DFT results

A neutral oxygen interstitial defect in Hf5S2Se6Te2 (P3m1, no. 156) (45-atom cell) was studied in rVV10, where its density of states N(E) averaged over approximately E_F ± 0.4 eV equals 0.231 states/eV per atom. Within r2SCAN, Rb3LiCr2O8 (P-3m1, no. 164) is found to have a ΔE_f of -2.1 eV per atom. Ca4PI5 (C2/m, no. 12) was studied in r2SCAN+rVV10, where its second-order elastic constant C11 equals 53.7 GPa, its second-order elastic constant C12 equals 9.1 GPa, its second-order elastic constant C13 equals 8.5 GPa, its second-order elastic constant C22 equals 52.5 GPa, its second-order elastic constant C23 equals 15.7 GPa and its second-order elastic constant C33 equals 42.3 GPa. PbZnSe2 (Cm, no. 8) (on the lattice of CdZnSe2) was studied in DSH, where its calculated smallest valence-to-conduction band gap at the same k-point equals 2.185 eV. Within HSE06, Mg2ScNpN4 (P2/m, no. 10) is found to have a calculated band gap E_g of 2.2 eV. Within r2SCAN+U, the neutral gallium vacancy in Ca2MnGaO5 (Ima2, no. 46) (Ga-rich) is found to have a formation energy E_f of 5.1 eV. Within r2SCAN+rVV10, Na2BiAsSe4 (P2/m) is found to have a Se 4p electron count per atom (filled states) of 4.7 and an occupied Se 4p band centre relative to the VBM of -2.06 eV. Within r2SCAN, eta-Hf3N2 (R-3m, no. 166) is found to have a frequency of the lowest Γ-point optical mode (negative values denote imaginary frequencies) of 95.93 cm^-1. C12H12F4O8Zn (P-1) was studied in r2SCAN+rVV10 shifted to the HSE06 gap, where its static refractive index n(0) equals 1.64, its clamped-ion dielectric permittivity ε(∞) equals 2.68, its refractive index at 589 nm equals 1.67, its Δn (long-wavelength limit) equals 0.210, its birefringence at 589 nm equals 0.238 and its Abbe no. equals 28. Nb3PdC (Cmcm, no. 63) was studied in r2SCAN, where its (ρλ)_max (worst transport axis) equals 18.4 ×10⁻¹⁶ Ω m². Cu5SnAs (P4/mmm, no. 123) was studied in r2SCAN, where its unscreened Drude ħω_p equals 5.86 eV, its minimum unscreened plasma energy over polarizations equals 5.66 eV, its lowest-energy plasmon equals 14.81 eV, its α_s (opaque sample) equals 40 %, its T_vis of a 10 nm film equals 31 % and its energy width ΔE of the hyperbolic window equals 0.00 eV. Ba2CoZnO2S2 (P3m1, no. 156) (on the lattice of Sr2CoZnO2S2) was studied in HSE06 (remark: doubtful: two programs disagree under PBEsol), where its mean distance between the barium site and the 3 closest atoms equals 2.437 angstrom. MnRuZn2 (I4/mmm) was studied in r2SCAN with spin–orbit coupling, where its magnetocrystalline anisotropy K equals 2.47 MJ/m³, its magnetocrystalline energy equals 0.84 meV per magnetic atom, its μ₀H_a equals 6.4 T, its dimensionless magnetic hardness (κ) equals 1.83, its upper bound on (BH)_max equals 185 kJ/m³ and its net spin magnetization equals 0.96 T. Within r2SCAN, Sr2NiPdP2 (P-6m2, no. 187) is found to have a DOS spin polarization at E_F of -36 %. Fr5CuO2Po (P4/mmm) (+0.5% uniaxial strain along [110]) was studied in r2SCAN+rVV10, where its calculated smallest valence-to-conduction band gap at the same k-point equals 0.290 eV. BaCu2P2Se6 (P-1, no. 2) was studied in r2SCAN+rVV10 shifted to the HSE06 gap, where its static refractive index n(0) equals 2.68, its clamped-ion dielectric permittivity ε(∞) equals 7.17, its refractive index at 589 nm equals 3.05, its Δn (long-wavelength limit) equals 0.480, its birefringence at 589 nm equals 0.702 and its photon energy hν at the 1 per micron onset of direct absorption equals 2.25 eV. LiBaB9O15 (R3c, no. 161) was studied in r2SCAN, where its hull distance equals 0.0 meV per atom, its cohesive energy E_c equals 6.63 eV per atom and its mass density equals 2.68 g/cm³. Electrons in SrZn2P2 (P-3m1) was studied in r2SCAN with spin–orbit coupling (remark: The undoped crystal's own electrons and holes change the coefficient by 10 μV/K or more up to 10¹⁸ per cm³ at 900 K, and the second set's often at heavier doping and lower temperature too. Those values hang on the gap, and on giving electrons and holes the same relaxation time. r2SCAN usually makes a gap too narrow. HSE06 gives these bands a gap of 1.45 eV), where its S (600 K, doping 1e+18 cm⁻³) equals -626 μV/K, its S (600 K, doping 1e+19 cm⁻³) equals -429 μV/K, its S (600 K, doping 1e+20 cm⁻³) equals -239 μV/K and its S (600 K, doping 1e+21 cm⁻³) equals -87 μV/K. K2SnSeTe (P2_1/m, no. 11) was studied in PBEsol, where its calculated band gap E_g equals 0.8 eV. Within HSE06, Mg2TaN3 (C2/c, no. 15) is found to have a calculated smallest valence-to-conduction band gap at the same k-point of 3.446 eV and a harmonic average of the effective mass of holes over crystal directions of 0.588 m₀. Within r2SCAN, V2CuSb3 (P-4m2) is found to have a magnetization M of 0.4 Bohr magnetons per atom. Se substituting for N (site 2 of 2) in orthorhombic MgSiN2 (Pna21) (6.25% Se) was studied in r2SCAN+D4, where its calculated maximum bandgap in the neighbourhood of the Fermi energy equals 2.596 eV and its calculated HOMO-LUMO energy gap ΔE_HL equals 1.056 eV. Experiment gives undoped MgSiN2 (wurtzite-type superstructure, orthorhombic, Pna21) a band gap of 5.6 eV (powder, X-ray absorption and emission spectroscopy). Within HSE06, K2PdF4 (C2/m) is found to have a clamped-ion dielectric permittivity ε(∞) of 2.18, an index of refraction of 1.48, a birefringence Δn of 0.095, a sub-bandgap reflectance of 0.037 and an electronic polarizability volume of 8.09 Å³ per formula unit. Within r2SCAN, the neutral manganese vacancy in CrB-type manganese monoboride (Mn-rich) is found to have a formation energy without structural relaxation of 2.99 eV and a variation of the total magnetic moment of -3 μ_B. BaAl2GeSi (P3m1, no. 156) was studied in r2SCAN, where its imaginary part of the dielectric constant due to interband transitions at 3 eV equals 19 and its imaginary part of the dielectric constant due to interband transitions at 5 eV equals 9.3. Within r2SCAN, La6Fe9Al4As (I4/mcm, no. 140) is found to have a La 5d contribution to N(E_F) in states per eV per La atom of 0.94, a La 4f contribution to N(E_F) in states per eV per La atom of 0.11, a Fe 3d contribution to N(E_F) in states per eV per Fe atom of 0.72, an Al 3p contribution to N(E_F) in states per eV per Al atom of 0.33, an As 4s contribution to N(E_F) in states per eV per As atom of 0.030 and an As 4p contribution to N(E_F) in states per eV per As atom of 0.11. Within r2SCAN+U, FeTiO3 (Cc) is found to have an atomic volume of 11 Å³/atom. In experiments on FeTiO3 (R-3), the volume is 10.53 Å³/atom (diffraction). Within r2SCAN, CrMn2Pt (P4/mmm, no. 123) is found to have a reflectance at 450 nm of 56 %, a reflectance at 550 nm of 59 %, a reflectance at 633 nm of 59 % and a reflectance at 650 nm of 59 %. Within r2SCAN+rVV10, Rb5GdO4 (Pmmn, no. 59) is found to have a Gd local moment of 6.81 μ_B. Within WC, Ti2TaIn (P4/mmm, no. 123) (remark: doubtful: it includes the strain energy of another functional's geometry) is found to have a ΔE_f of -0.2 eV per atom. the YCoGe2 (131) surface (Cmcm, no. 63) (top layer Co, then Ge) was studied in r2SCAN, where its outward shift δz of outer Co atoms with respect to mid-slab equals -0.57 angstrom. Within r2SCAN, BiRh3O6 (Cmmm) is found to have a Bi RMS displacement per axis at 298 K of 0.078 angstrom, a Rh RMS displacement per axis at 298 K of 0.054 angstrom and an O RMS displacement per axis at 298 K of 0.068 angstrom.